Task: estimate the r2SCAN meta-GGA result for orthorhombic Mg5PdAu2 [Pbam, orthorhombic].
Answer: energy above hull 33 meV/atom, cohesive energy 2.97 eV/atom, states at Fermi level 0.34 per eV per atom, unenhanced Sommerfeld coefficient 6.32 mJ/(mol K²), density 7.23 g/cm³ and formation energy with spin-orbit coupling -0.537 eV/atom

Q: What does r2SCAN meta-GGA give for monoclinic K2Ni2PuS4 [C2/m, monoclinic]?
A: The energy above hull is 33 meV/atom, the cohesive energy is 4.18 eV/atom, the states at Fermi level is 0.45 per eV per atom, the unenhanced Sommerfeld coefficient is 9.54 mJ/(mol K²), the density is 4.74 g/cm³ and the formation energy with spin-orbit coupling is -1.286 eV/atom.

Q: What does r2SCAN+rVV10 give for monoclinic CsYPtTe3 [P21/m, monoclinic]?
A: The energy above hull is 83 meV/atom, the cohesive energy is 4.29 eV/atom, the states at Fermi level is 0.04 per eV per atom, the unenhanced Sommerfeld coefficient is 0.60 mJ/(mol K²), the density is 6.41 g/cm³ and the formation energy with spin-orbit coupling is -1.142 eV/atom.

Task: estimate the r2SCAN, harmonic result for rhombohedral ScTi2B2N2 [R-3m, rhombohedral].
Answer: ratio of the lowest phonon gap's upper edge to its lower (1 if there is no gap) by r2SCAN 1.01, zero-point energy by r2SCAN 86.9 meV per atom and vibrational entropy at 298 K by r2SCAN 83.3 J/(mol K)

Q: What does r2SCAN+U give for rhombohedral MgNiF6 [R-3, rhombohedral]?
A: The vibrational entropy (50 K) is 8.0 J/(mol K), the vibrational entropy (100 K) is 35.2 J/(mol K), the vibrational entropy (200 K) is 98.4 J/(mol K), the vibrational entropy (298 K) is 154.4 J/(mol K), the vibrational entropy (600 K) is 275.2 J/(mol K) and the vibrational entropy (1000 K) is 372.8 J/(mol K).

Task: estimate the PBEsol+DMFT result for FeB2 [R-3m].
Answer: electronic heat capacity coefficient γ 5.160 mJ/(mol K²)

Q: What does r2SCAN meta-GGA give for cubic BN [F-43m, cubic]?
A: The volume at 300 K is 5.95 Å³/atom, the density at 300 K is 3.46 g/cm³, the static bulk modulus is 392 GPa, the bulk modulus at 0 K is 378 GPa, the bulk modulus at 300 K is 378 GPa and the heat capacity at constant pressure at 300 K is 16.2 J/(mol K).
Experimentally, it has a volume of 5.91 Å³/atom (diffraction), a density of 3.45 g/cm³ (cubic (borazon), single crystal), a bulk modulus of 369 GPa (cubic) and a heat capacity of 15 J/(mol K) (zinc blende, 300 K, approximate).

Task: estimate the r2SCAN meta-GGA result for LaPtAuGa2 [P4/nmm].
Answer: energy above hull 0.0 meV/atom, cohesive energy 4.68 eV/atom, states at Fermi level 0.53 per eV per atom, unenhanced Sommerfeld coefficient 6.20 mJ/(mol K²), density 11.01 g/cm³ and formation energy with spin-orbit coupling -0.939 eV/atom

Task: estimate the r2SCAN meta-GGA result for Ni5Rh2Pd2 [P-1].
Answer: energy above hull 43 meV/atom, cohesive energy 4.67 eV/atom, states at Fermi level 1.02 per eV per atom, unenhanced Sommerfeld coefficient 21.60 mJ/(mol K²) and density 10.55 g/cm³

Q: What does r2SCAN+rVV10 give for hexagonal SnTe2 [P63mc, hexagonal]?
A: The energy above hull is 43 meV/atom, the cohesive energy is 2.98 eV/atom, the states at Fermi level is 0.29 per eV per atom, the unenhanced Sommerfeld coefficient is 2.07 mJ/(mol K²), the density is 6.53 g/cm³ and the formation energy with spin-orbit coupling is -0.157 eV/atom.

Task: estimate the r2SCAN meta-GGA result for rhombohedral Zr2InN [R-3m, rhombohedral].
Answer: energy above hull 37 meV/atom, cohesive energy 5.83 eV/atom, states at Fermi level 0.42 per eV per atom, unenhanced Sommerfeld coefficient 3.92 mJ/(mol K²) and density 7.39 g/cm³
As measured, Zr2InN (P63/mmc) has a density of 7.53 g/cm³ (theoretical density from lattice parameters).

Q: What does PBEsol+DMFT give for cubic SrMoSe3 [Pm-3m, cubic]?
A: The electronic heat capacity coefficient γ is 12.645 mJ/(mol K²).

Task: estimate the PET-MAD, harmonic, at constant volume, on a structure that the potential relaxed and DFT didn't result for trigonal NiAlAsSe [P3m1, trigonal].
Answer: harmonic heat capacity at 298 K by a learned potential 91.2 J/(mol K)

Task: estimate the r2SCAN+rVV10 result for orthorhombic CsTmCdTe3 [Cmcm, orthorhombic].
Answer: vibrational entropy (50 K) 64.8 J/(mol K), vibrational entropy (100 K) 141.6 J/(mol K), vibrational entropy (200 K) 237.0 J/(mol K), vibrational entropy (298 K) 295.2 J/(mol K), vibrational entropy (600 K) 399.0 J/(mol K) and vibrational entropy (1000 K) 475.2 J/(mol K)

Q: What does r2SCAN meta-GGA give for MgHf2O5 [Cmcm]?
A: The vibrational entropy (50 K) is 9.6 J/(mol K), the vibrational entropy (100 K) is 36.8 J/(mol K), the vibrational entropy (200 K) is 99.2 J/(mol K), the vibrational entropy (298 K) is 154.4 J/(mol K), the vibrational entropy (600 K) is 273.6 J/(mol K) and the vibrational entropy (1000 K) is 370.4 J/(mol K).

Task: estimate the self-consistent phonons (a learned potential corrected by r2SCAN, on DFT's structure as the potential relaxed it when warm) result for monoclinic GeSi8 [P21/m, monoclinic] (temperature: 300).
Answer: vibrational free energy at 300 K by SCPH in a potential corrected to r2SCAN 30.8 meV per atom, vibrational entropy at 300 K by SCPH in a potential corrected to r2SCAN 182.7 J/(mol K), temperature from which it is stable by SCPH in a potential corrected to r2SCAN 0.0 K and anharmonicity σ, without zero-point motion, at 300 K by SCPH in a potential corrected to r2SCAN 0.14

Q: What does r2SCAN meta-GGA give for tetragonal BaIrZnIn2 [P4/mmm, tetragonal]?
A: The energy above hull is 63 meV/atom, the cohesive energy is 3.51 eV/atom, the states at Fermi level is 0.60 per eV per atom, the unenhanced Sommerfeld coefficient is 7.10 mJ/(mol K²), the density is 7.85 g/cm³ and the formation energy with spin-orbit coupling is -0.425 eV/atom.

Q: What does r2SCAN meta-GGA give for HfZrO4 [P21/c, monoclinic]?
A: The isochoric heat capacity (50 K) is 17.4 J/(mol K), the isochoric heat capacity (100 K) is 46.8 J/(mol K), the isochoric heat capacity (200 K) is 91.8 J/(mol K), the isochoric heat capacity (298 K) is 115.8 J/(mol K), the isochoric heat capacity (600 K) is 139.2 J/(mol K) and the isochoric heat capacity (1000 K) is 145.8 J/(mol K).

Q: What does r2SCAN, quasi-harmonic to first order, at constant pressure, with the electrons' part, if any give for orthorhombic CaCuPt2O6 [Cmmm, orthorhombic]?
A: The heat capacity at constant pressure at 300 K by r2SCAN is 187 J/(mol K).

Q: What does r2SCAN, harmonic give for monoclinic Hf8C2O [C2/m, monoclinic]?
A: The ratio of the lowest phonon gap's upper edge to its lower (1 if there is no gap) by r2SCAN is 1.91, the zero-point energy by r2SCAN is 43.3 meV per atom and the vibrational entropy at 298 K by r2SCAN is 339 J/(mol K).

Q: What does PBEsol+DMFT give for tetragonal BaRhPdSb2(100) [P4/nmm, tetragonal] (slab thickness = 4.7 Å)?
A: The electronic heat capacity coefficient γ is 7.070 mJ/(mol K²).

Task: estimate the r2SCAN meta-GGA result for orthorhombic Cr4AlB6 [Cmmm, orthorhombic].
Answer: energy above hull 0.0 meV/atom, cohesive energy 5.34 eV/atom, states at Fermi level 0.27 per eV per atom, unenhanced Sommerfeld coefficient 7.0 mJ/(mol K²) and density 5.33 g/cm³

Q: What does PBEsol+DMFT give for tetragonal TaPdHg2 [P4/mmm, tetragonal]?
A: The electronic heat capacity coefficient γ is 9.816 mJ/(mol K²).

Q: What does PBEsol+DMFT give for tetragonal BaMgRh2N2 [P4/mmm, tetragonal]?
A: The electronic heat capacity coefficient γ is 6.396 mJ/(mol K²).

Task: estimate the r2SCAN+rVV10 result for melt-quenched amorphous Si0.51K0.28B0.16Li0.05Ox (remark: a learned potential made the glass; the cells have voids).
Answer: vibrational entropy at 300 K 2.16 k_B per atom and zero-point energy 95.1 meV/atom

Task: estimate the PBEsol+DMFT result for Fe4Al3 [I4/mmm].
Answer: electronic heat capacity coefficient γ 188.23 mJ/(mol K²)

Q: What does r2SCAN, harmonic, at constant volume give for tetragonal Sr3Nb2O7 [P42/mnm, tetragonal]?
A: The harmonic heat capacity at 298 K by r2SCAN is 246 J/(mol K).

Q: What does r2SCAN meta-GGA give for orthorhombic Au2ZnAl2 [Pmmn, orthorhombic]?
A: The energy above hull is 20 meV/atom, the cohesive energy is 3.46 eV/atom, the states at Fermi level is 0.25 per eV per atom, the unenhanced Sommerfeld coefficient is 2.90 mJ/(mol K²), the density is 9.91 g/cm³ and the formation energy with spin-orbit coupling is -0.390 eV/atom.

Task: estimate the r2SCAN meta-GGA result for phi-AgIn2 [I4/mcm, tetragonal].
Answer: energy above hull 19 meV/atom, cohesive energy 2.60 eV/atom, states at Fermi level 0.38 per eV per atom, unenhanced Sommerfeld coefficient 2.67 mJ/(mol K²) and density 8.33 g/cm³

Q: What does r2SCAN meta-GGA give for tetragonal AcC2 [I4/mmm, tetragonal]?
A: The energy above hull is 7 meV/atom, the cohesive energy is 6.51 eV/atom, the states at Fermi level is 0.32 per eV per atom, the unenhanced Sommerfeld coefficient is 2.28 mJ/(mol K²), the density is 7.30 g/cm³ and the formation energy with spin-orbit coupling is -0.248 eV/atom.

Task: estimate the r2SCAN meta-GGA result for LaNiRhGe2 [P4/nmm].
Answer: energy above hull 0.0 meV/atom, cohesive energy 5.22 eV/atom, states at Fermi level 0.38 per eV per atom, unenhanced Sommerfeld coefficient 4.45 mJ/(mol K²) and density 8.38 g/cm³

Task: estimate the r2SCAN meta-GGA result for monoclinic AgCu3Se2 [C2/m, monoclinic].
Answer: energy above hull 64 meV/atom, cohesive energy 3.36 eV/atom, states at Fermi level 0.03 per eV per atom, unenhanced Sommerfeld coefficient 0.42 mJ/(mol K²) and density 7.31 g/cm³